1. SrGeOS2 (space group P212121): r²SCAN refractive index for light polarized along the a axis 1.903, index of refraction for b-polarized light 2.031, n (E ∥ c) 2.000
2. Ba6NiHf5O18 (space group R-3m): the Bethe-Salpeter equation (on r2SCAN's bands) BSE-calculated electron–hole binding energy of the lowest-lying spin-singlet exciton 1.821 eV, E(first bright exciton) − E(S_1) 1085 meV, splitting between the lowest singlet and the first non-dark singlet 1085 meV, singlet–triplet exchange splitting of the lowest exciton 494.2 meV
3. TiPtGe(100) (F-43m)/Ba2MgWO6(100) (Fm-3m) heterostructure, lattice match 2: r2SCAN+rVV10 with HSE06 band edges VBO (TiPtGe relative to Ba2MgWO6) 2.69 eV, CBO (TiPtGe relative to Ba2MgWO6) -0.0928 eV
4. Fdd2 Ag2O3(010) on P-3m1 MgCl2(0001): r2SCAN+rVV10 W_sep 0.296 J/m2, minimum interfacial distance 2.87 Å, interface dipole 0.546 eV
5. MgV4O10 (space group P-1): HSE06, on the structure from r2SCAN+U electronic dielectric constant 4.54
6. MgZn2O3 (space group P-3m1): r²SCAN theoretical VBM–CBM gap 2.58 eV [measured: MgZn2O3 (alloy, P63mc): band gap = 3.99 eV (film, optical transmission)]
7. LaAlO3(10-14) (R-3c) (distorted by relaxation) on IrO2(100) (P42/mnm): r2SCAN+rVV10 (remark: an idealized interface; this method failed its lab check) ion-clamped inverse interfacial capacitance C_i⁻¹ 1.7 m²/F, EOT increase with ions held fixed 0.6 Å
8. GeP2O6F2 (space group P-3): rev-vdW-DF2 formation energy -2.26 eV/atom
9. Rb6Si10O23 (space group P-62m): r2SCAN + spin-orbit coupling magnitude of the valence-band spin splitting 0.00 meV, SOC-induced conduction-band spin splitting 0.00 meV
10. Tl3Re2NBr10 (space group I4/mmm): r2SCAN+rVV10 shifted to the HSE06 gap refractive index perpendicular to the c axis at 589 nm 2.63, refractive index n in the crystallographic c direction at λ = 589 nm 2.60
11. Sr3LaFe4O12 (space group Im-3m): r2SCAN+U magnetic moment at the Fe site 3.62 Bohr magnetons, magnetic moment at the O site 0.09 Bohr magnetons
12. Ca4Bi2O (space group I4/mmm), +3.6% shear strain between [001] and [100]: HSE average electron effective mass 0.24 mₑ
13. Rb4ThMo4O16 (space group C2/c), N replacing O, site 8f at 0.06 0.44 0.37, in the growth that favours it most: r2SCAN with HSE06 band edges (remark: further charges may be stable) defect formation energy at the valence band maximum (q = +3) -0.20 eV, defect formation energy at the valence band maximum (q = +2) 0.04 eV, defect formation energy at the valence band maximum (q = +1) 1.30 eV, defect formation energy at the valence band maximum (q = 0) 3.49 eV, defect formation energy at the valence band maximum (q = -1) 5.51 eV
14. ordered In0.5Al0.5As (space group R3m): r2SCAN+rVV10 average electron effective mass 0.09 mₑ
15. sodium arsenide (space group P63/mmc), hole carriers: r2SCAN + spin-orbit coupling (remark: The undoped crystal's own electrons and holes change the coefficient by 10 μV/K or more up to 10¹⁸ per cm³ at 600 K and up to 10¹⁹ at 900 K, and the second set's often at heavier doping and lower temperature too. Those values, of which some even have their sign reversed, hang on the gap, and on giving electrons and holes the same relaxation time. r2SCAN usually makes a gap too narrow. HSE06 gives these bands a gap of 0.66 eV) Seebeck coefficient at room temperature and a carrier concentration of 1e+18 cm⁻³ 561 uV/K, Seebeck coefficient at room temperature and a carrier concentration of 1e+19 cm⁻³ 368 uV/K, Seebeck coefficient at room temperature and a carrier concentration of 1e+20 cm⁻³ 208 uV/K, Seebeck coefficient at room temperature and a carrier concentration of 1e+21 cm⁻³ 95 uV/K
16. barylite (BaBe2Si2O7) (space group Pnma): r²SCAN elastic stiffness C44 53.9 GPa, elastic stiffness C55 69.1 GPa, elastic stiffness C66 67.8 GPa